DFT results

PBEsol run on AgCs2SbCl6 double perovskite (Fm-3m) finished: volumetric mass density = 3.987 g/cc, mean distance to the closest neighbouring atom = 2.859 Å, lattice constant a = 10.57 Å, Sb-site bond length averaged over the 6 nearest neighbours = 2.639 Å; vs measured: a = 10.713 Å (powder X-ray diffraction)
HSE06 run on IrTeCl (P-3m1) finished: calculated band-gap energy = 1.94 eV
PET-OMat-S (machine-learned potential) run on Al2GaBN4 (I-42m) (remark: without LO-TO splitting) finished: highest optical phonon frequency at Γ = 775 1/cm
PBEsol run on Al2InPAs2 (I-4m2), +1.5% isotropic strain within the (001) plane finished: directionally averaged hole effective mass (harmonic mean) = 0.200 m₀, strain energy per atom = 3.164 meV per atom, average in-plane stress (tensile positive) = 1.421 GPa
PBEsol run on 1T-HfSe2 (P-3m1), bismuth-for-hafnium substitution (Bi_Hf), 1/9 substitution finished: calculated width of the largest electronic gap close to EF = 0.386 eV, calculated gap between the highest occupied and lowest unoccupied levels = 0.000 eV; vs measured: undoped HfSe2 (P-3m1): band gap = 1.1 eV
PBE run on Ga2Eu (Fd-3m) finished: formation energy = -0.52 eV/atom
rSCAN run on Sn2SSe3 (C2/m), nanosheet, 1L nanosheet finished: conduction band minimum below the vacuum level = 5.29 eV
r2SCAN+rVV10 run on CuAgLu2Te4 (P2/m) finished: total magnetic moment per atom = 0.00 Bohr magnetons per atom
r2SCAN+rVV10 run on Tl2GeTeO6 (P-31c), non-spin-polarized finished: B0 = 42 GPa
PBEsol run on AlBaGeH (P3m1) finished: B0 = 51 GPa
r2SCAN+rVV10 run on BiSbTe3 (R3m) finished: V/N = 34.0 Å³/atom
r2SCAN+rVV10 run on InCuRb2I6 (I4) finished: volumetric mass density = 4.85 g/cc, energy relative to competing phases = 50 meV per atom, cohesive energy per atom = 2.64 eV/atom